Formula & Space group & System & Functional & Result & lab value \\
\hline
Ni$_2$Te$_3$O$_8$ & C2/c, no. 15 & - & hybrid DFT (HSE06) & computed smallest direct gap 4.43 eV; computed band gap with SOC 4.34 eV & - \\
Sr$_2$RhO$_5$ & P2$_1$2$_1$2$_1$, no. 19 & - & hybrid DFT (HSE06) & computed smallest direct gap 1.27 eV & - \\
Li$_2$Al$_2$SeS$_3$ & C2, no. 5 & - & DFT (r2SCAN) & computed smallest direct gap 3.84 eV & - \\
InAl$_2$Sb$_3$ & Cmc2$_1$, no. 36 & - & hybrid DFT (HSE06) & computed smallest direct gap 1.25 eV & - \\
BaMn(SO4)2 & R-3 & - & r2SCAN+U & computed smallest direct gap 5.56 eV & - \\
NaAuO & I4/mmm, no. 139 & - & hybrid DFT (HSE06) & computed smallest direct gap 2.72 eV; computed band gap with SOC 1.92 eV; computed smallest direct gap including spin–orbit coupling (SOC) 2.34 eV & - \\
Sc$_2$AlF$_9$ & P$\bar{3}$m1, no. 164 & - & hybrid DFT (HSE06) & computed smallest direct gap 9.03 eV; computed band gap with SOC 8.96 eV & - \\
CsNiThSe$_3$ & P$\bar{1}$, no. 2 & - & r2SCAN+rVV10 & computed smallest direct gap 0.79 eV; computed band gap with SOC 0.75 eV & - \\
AlVTe$_2$O$_8$ & P2$_1$/c, no. 14 & - & DFT (LDA) & computed smallest direct gap 2.44 eV & band gap = 2.9 eV (UV-vis diffuse reflectance) \\
CaOsO$_3$ & Pnma, no. 62 & - & hybrid DFT (HSE06) & computed smallest direct gap 0.71 eV & - \\
SrTiGeO$_5$ & C2/c, no. 15 & - & hybrid DFT (HSE06) & computed smallest direct gap 4.54 eV; computed band gap with SOC 4.44 eV & - \\
V$_4$O$_3$F$_9$ & P1, no. 1 & - & hybrid DFT (HSE06) & computed smallest direct gap 2.51 eV & - \\
KNaS & Pnma, no. 62 & - & hybrid DFT (HSE06) & computed smallest direct gap 3.62 eV; computed band gap with SOC 3.61 eV & - \\
GdYbSe$_3$ & Cmcm, no. 63 & - & hybrid DFT (HSE06) & computed smallest direct gap 1.09 eV & - \\
orthorhombic SiS$_2$ & - & - & r2SCAN+rVV10 & computed smallest direct gap 3.43 eV & - \\
Ca2V2O7 & P21/c & - & r2SCAN+U & computed smallest direct gap 3.85 eV & Ca2V2O7 (P-1): band gap = 2.67 eV (powder, UV-visible absorption edge) \\
YSe$_2$F & P2$_1$, no. 4 & - & r2SCAN+rVV10 & computed smallest direct gap 1.36 eV & - \\
MgB$_2$O$_4$ & Pccn, no. 56 & - & hybrid DFT (HSE06) & computed smallest direct gap 7.81 eV & - \\
Sb$_2$Te$_3$ & Pnma, no. 62 & non-spin-polarized & r2SCAN+rVV10 & computed smallest direct gap 0.72 eV & - \\
PbRe2O8 & P-3m1 & - & hybrid DFT (HSE06) & computed smallest direct gap 5.13 eV & - \\
SrFe3Cr9O19 & P63/mmc & - & r2SCAN+U & computed smallest direct gap 0.75 eV & - \\
Ba$_2$CoF$_6$ & Cmce, no. 64 & - & r2SCAN+U & computed smallest direct gap 4.07 eV & - \\
K2NiRhF6 & I4/mmm & - & r2SCAN+U & computed smallest direct gap 1.13 eV & - \\
CsKMn2Cl6 & C2/c & - & hybrid DFT (HSE06) & computed smallest direct gap 5.61 eV & - \\